TlHgCl3 (Pnma, 20 atoms per cell, powder X-ray diffraction) was studied experimentally, and its unit cell volume equals 560 Å³.
As measured, GaH8CN (C2/c, 88 atoms per cell, 150 K, diffraction) is found to have a unit cell volume of 885.9 Å³.
Zn3N2 (D5_3 (bixbyite type), Ia-3, 80 atoms per cell, diffraction) was studied experimentally, and its unit cell volume equals 929.7 Å³.
KAlSiO4 (P31c kalsilite, P31c, 14 atoms per cell, single crystal, 298 K, single-crystal XRD) was studied experimentally, and its unit cell volume equals 201.7 Å³.
NH7CdC3O2Cl2 (Pna21, 64 atoms per cell, 293 K, diffraction) was studied experimentally, and its unit cell volume equals 716 Å³.
Ni21V2B6 (Cr23C6 type (tau), Fm-3m, Z = 4) was studied experimentally, and its unit cell volume equals 1153 Å³.
As measured, Be3N2 (D5_3, Ia-3, 80 atoms per cell) is found to have a unit cell volume of 538.2 Å³.
H5C5NO (P41212, Z = 4, 295 K, diffraction) was studied experimentally, and its unit cell volume equals 403.1 Å³.
As measured, Ta2Cd2O7 (Fd-3m, Z = 8, diffraction) is found to have a unit cell volume of 1118 Å³.
As measured, BaAg2Sn2 (ThCr2Si2 type, I4/mmm, Z = 2, X-ray diffraction) is found to have a unit cell volume of 262.6 Å³.
As measured, NaSbF6 (NaSbF6 type, cubic, Fm-3m, Z = 4) is found to have a unit cell volume of 548.1 Å³.
As measured, AlPO4 (trigonal alpha-berlinite (alpha-quartz type), P3221, Z = 3, powder XRD) is found to have a unit cell volume of 232.2 Å³.
As measured, CeAlGe (I41md, 12 atoms per cell, powder X-ray diffraction) is found to have a unit cell volume of 269.9 Å³.
As measured, C18H18ClN3O4 (P1, Z = 1, 120 K, diffraction) is found to have a unit cell volume of 438.2 Å³.
As measured, GaSb (zincblende, F-43m, Z = 4, 298 K) is found to have a unit cell volume of 226.1 Å³.
ReSi2 (tetragonal, I4/mmm, 6 atoms per cell) was studied experimentally, and its unit cell volume equals 75.1 Å³.
As measured, UMoC2 (orthorhombic UMoC2 type, Pnma, Z = 4, Pnma setting, powder XRD) is found to have a unit cell volume of 200.8 Å³.
As measured, Nb5Ge3 (W5Si3 type, I4/mcm, 32 atoms per cell) is found to have a unit cell volume of 529.5 Å³.
RbH6C2S2NO4 (P21/c, 64 atoms per cell, diffraction) was studied experimentally, and its unit cell volume equals 773.7 Å³.
Ba2NiSi3 (P-62m, 18 atoms per cell, 293 K) was studied experimentally, and its unit cell volume equals 442.6 Å³.
Li3Sb (α, P63/mmc, Z = 2) was studied experimentally, and its unit cell volume equals 160 Å³.
CaCO3 (calcite, R-3c, hexagonal axes, Z = 6, average of 12 structures) was studied experimentally, and its unit cell volume equals 367.9 Å³.
As measured, SrMnSn (P4/nmm, Z = 2, diffraction) is found to have a unit cell volume of 167.4 Å³.
PbLi (bcc, Pm-3m, Z = 1, 629 K, X-ray diffraction) was studied experimentally, and its unit cell volume equals 46.14 Å³.